potassium copper hafnium sulfide KCuHfS₃ in Cmcm / DFT-PBE / theoretical VBM–CBM gap 0.76 eV [experiment: band gap = 1.7 eV (powder, diffuse reflectance)]
indium gallium aluminum oxide In₂GaAlO₆ in R3, uniaxially strained by +3% along [112̄0], zero transverse strain / DFT (LDA) / theoretical VBM–CBM gap 1.84 eV
ordered Sn₀.₅Ge₀.₅O in P4/nmm / HSE06@PBE / theoretical VBM–CBM gap 1.54 eV
LiOH·H₂O in Cm / r²SCAN+D4 / theoretical VBM–CBM gap 3.64 eV
lanthanum bromide La₂Br in P3̄m1 / r²SCAN+rVV10 / theoretical VBM–CBM gap 0.00 eV
KNaLaTaO₅ in P4/nmm / DFT-HSE06 / theoretical VBM–CBM gap 5.15 eV
NdPS in Pnma / DFT-r2SCAN (remark: 4f levels left out) / theoretical VBM–CBM gap 0.49 eV
barium chromium osmium oxide Ba₂CrOsO₆ in P3̄m1 / r²SCAN+U / theoretical VBM–CBM gap 1.21 eV
ordered Hf₀.₅Zr₀.₅Se₂ in Pc / PBE0@PBE / theoretical VBM–CBM gap 1.79 eV
orthorhombic OsB₂ / DFT-r2SCAN / theoretical VBM–CBM gap 0.00 eV [experiment: band gap = 0 eV (orthorhombic, metallic, no gap)]
cesium potassium oxide CsKO in F4̄3m, (110) facet, 4.7 Å thick film / HSE06@PBE / theoretical VBM–CBM gap 2.28 eV
NdInS2 in Fd-3m / r²SCAN+rVV10 (remark: 4f levels left out) / theoretical VBM–CBM gap 0.78 eV
yttrium protactinium selenide YPaSe₄ in P2/c / DFT-HSE06 / theoretical VBM–CBM gap 2.26 eV
lead zinc sulfide PbZnS₂ in P4̄m2, lattice fixed to that of CdZnS₂ / DFT-HSE06 / theoretical VBM–CBM gap 0.78 eV
C₄H₂S₄ in P1 / r²SCAN+D4 / theoretical VBM–CBM gap 0.85 eV
PdIBr in P21/c / HSE06+D3 / theoretical VBM–CBM gap 1.91 eV
defect chalcopyrite CdAl2Se4 in I-4 / DFT-HSE06 / theoretical VBM–CBM gap 3.06 eV [experiment: band gap = 2.95 eV (single crystal, 295 K, transmittance and reflectance)]
erniggliite (Tl₂SnAs₂S₆) / DFT-HSE06 / theoretical VBM–CBM gap 1.65 eV [experiment: optical gap = 1.68 eV (at an unstated temperature, by diffuse reflectance)]
BN in P-6m2, +2% biaxial strain in the (0001) plane / HSE06@PBE / theoretical VBM–CBM gap 5.56 eV [experiment: unstrained BN (P-6m2): optical gap = 6.04 eV (deep-UV cryogenic micro-photoluminescence of the exciton)]
cesium gold scandium iodide Cs₂AuScI₆ in P4/mmm / an optimally tuned hybrid with spin-orbit coupling / theoretical VBM–CBM gap 1.96 eV
sodium mercury arsenide Na₄HgAs₂ in R3̄m / an optimally tuned hybrid with spin-orbit coupling / theoretical VBM–CBM gap 1.54 eV
VMnSb4 in I422 / DFT-r2SCAN / theoretical VBM–CBM gap 0.00 eV
silver scandium selenide AgScSe₂ in R3̄m / DFT-HSE06 / theoretical VBM–CBM gap 1.89 eV
Cs₂SnI₂Cl₂ in Fmm2 / DFT-HSE06 / theoretical VBM–CBM gap 2.12 eV [experiment: Cs2SnI2Cl2 (I4/mmm): optical gap = 2.62 eV]